Computed values

When Cu₂InGaSe₂Te₂ in C2 (-3% biaxial strain in the (001) plane) is calculated with HSE06, the mean atomic volume is 25 A^3/atom.

When α-lithium iodate (at 2.5 GPa) is calculated with PET-MAD-S 1.6+D3(BJ) (machine-learned potential), the mean atomic volume is 12 A^3/atom. In the lab, LiIO3 (P63) at ambient pressure shows a volume of 13.44 Å³/atom (diffraction).

When a 2D form of Zr₃VS₈ in R-3m (1 layer) is calculated with r²SCAN+D3(BJ), the energy of cleavage is 0.3 J m-2.

We ran LDA on FeIr₆Al in P4/mmm (spins 120° spiral) (remark: doubtful) and found that its ΔE vs. the FM-start solution is -26.83 meV per Fe atom.

When Ba0.5Pb0.5Zr0.5Sn0.5O3/LaLuO3 on Ba0.5Pb0.5Zr0.5Sn0.5O3(001) is calculated with a dielectric-dependent hybrid+SOC, the calculated energy gap of Ba₀.₅Pb₀.₅Zr₀.₅Sn₀.₅O₃ is 4.588 eV and the calculated energy gap of LaLuO₃ is 6.608 eV.

We ran r²SCAN+U on Sr2NbVO6 in C2/m and found that its Curie-Weiss temperature θCW is -61 K.

When FrNd(SO₄)₂ in P-3 is calculated with r²SCAN, the nearest-neighbour bond length d(S–O) is 1.45 Å, the nearest-neighbour bond length d(Nd–O) is 2.35 Å and the nearest-neighbour bond length d(Fr–O) is 3.33 Å.

When YCu₂Ge₂ in I4/mmm is calculated with r²SCAN (remark: metallic, and in good metals electrons carry most of the heat), the κe (Wiedemann–Franz, 300 K) is 53 W m⁻¹ K⁻¹, the bulk modulus divided by modulus of rigidity is 1.80, the longitudinal sound velocity vL is 5.18 km s⁻¹, the shear wave velocity is 2.93 km s⁻¹, the mean acoustic wave velocity is 3.25 km s⁻¹, the T_Debye is 379 K and the minimum lattice thermal conductivity is 0.94 W m⁻¹ K⁻¹.